First-principles data

| Compound | Symmetry | Method | Result | experimental value |
|---|---|---|---|---|
| YCu₃V₄O₁₂ | C2/m | r²SCAN+U | energy above the convex hull 41 meV/atom; DOS at the Fermi level 0.12 per eV per atom; band-structure Sommerfeld coefficient γ_band 5.6 mJ/(mol K²); ρ 5.74 g cm⁻³ | - |
| tetragonal lanthanum orthovanadate (LaVO4) | - | GGA-PBEsol | direction-averaged CLTE at 300 K 3.346 ppm/°C; heat-capacity-weighted average of the mode Grüneisen parameters at 300 K 0.534; C_p(300 K) 114.00 J/(mol K); entropy at 298.15 K 127.50 J/(mol K) | LaVO4 (P21/c): linear thermal expansion coefficient 9.74 10⁻⁶/K (303 to 1173 K, high-temperature powder XRD) |
| LuCoSi | P4/nmm | PBEsol+DMFT | electronic specific-heat coefficient γ 6.351 mJ/(mol K²) | - |
| scheelite-type yttrium orthoarsenate (YAsO4) | - | r²SCAN | S_vib at 50 K 4.2 J/(mol K); S_vib at 100 K 21.6 J/(mol K); S_vib at 200 K 64.8 J/(mol K); S_vib at 298 K 103.2 J/(mol K); S_vib at 600 K 190.2 J/(mol K); S_vib at 1000 K 261.6 J/(mol K) | - |
| CdIn2S4 | I-4 | PET-OMAD-S (machine-learned potential) | lowest zone-centre optic mode frequency (negative when imaginary) 70.55 cm^-1; direction-averaged CLTE at 300 K 7.870 ppm/°C; heat-capacity-weighted average of the mode Grüneisen parameters at 300 K 0.462; C_p(300 K) 161.07 J/(mol K); entropy at 298.15 K 241.29 J/(mol K) | CdIn2S4 (Fd-3m): heat capacity 166.8 J/(mol K) (300 K); CdIn2S4 (spinel, Fd-3m): linear thermal expansion coefficient 8.4 10⁻⁶/K (298 K), standard entropy 242.1 J/(mol K) (298 K, heat capacity integration) |
| nevskite (bismuth monoselenide) (BiSe) | P3̄m1 | r²SCAN+rVV10 | density at 300 K 7.84 g cm⁻³; static bulk modulus 32 GPa; volumetric elastic modulus at 0 K 31 GPa; volumetric elastic modulus at 300 K 27 GPa; heat capacity at constant pressure (T = 300 K) 49.8 J/(mol K); specific heat (300 K) 0.173 J/g·K | density 7.98 g/cm³, heat capacity 55.5 J/(mol K) (298.15 K) |
| Sc₃Ga₅O₁₂ | Ia3̄d | r²SCAN | isochoric heat capacity C_V at T = 50 K 42 J/(mol K); isochoric heat capacity C_V at T = 100 K 142 J/(mol K); isochoric heat capacity C_V at T = 200 K 292 J/(mol K); isochoric heat capacity C_V at T = 298 K 374 J/(mol K); isochoric heat capacity C_V at T = 600 K 460 J/(mol K); isochoric heat capacity C_V at T = 1000 K 484 J/(mol K) | - |
| Ga2V2O7 | C2/c | r²SCAN+U | isochoric heat capacity C_V at T = 50 K 30 J/(mol K); isochoric heat capacity C_V at T = 100 K 80 J/(mol K); isochoric heat capacity C_V at T = 200 K 157 J/(mol K); isochoric heat capacity C_V at T = 298 K 202 J/(mol K); isochoric heat capacity C_V at T = 600 K 251 J/(mol K); isochoric heat capacity C_V at T = 1000 K 265 J/(mol K) | - |
| IrGe | Pnma | r²SCAN, harmonic, at constant volume | harmonic heat capacity at 298 K by r2SCAN 47.2 J/(mol K) | - |
| Sc2RuIr | Fm-3m | PBEsol+DMFT | electronic specific-heat coefficient γ 4.544 mJ/(mol K²) | - |
| Sc₃SnB | Pm3̄m | r²SCAN | isochoric heat capacity C_V at T = 50 K 26.5 J/(mol K); isochoric heat capacity C_V at T = 100 K 62.5 J/(mol K); isochoric heat capacity C_V at T = 200 K 95.0 J/(mol K); isochoric heat capacity C_V at T = 298 K 108.0 J/(mol K); isochoric heat capacity C_V at T = 600 K 120.0 J/(mol K); isochoric heat capacity C_V at T = 1000 K 123.0 J/(mol K) | - |
| La2Si3 | Cmcm | r²SCAN | energy above the convex hull 20 meV/atom; E_coh per atom 5.12 eV/atom; DOS at the Fermi level 0.56 per eV per atom; band-structure Sommerfeld coefficient γ_band 6.60 mJ/(mol K²); ρ 5.17 g cm⁻³ | - |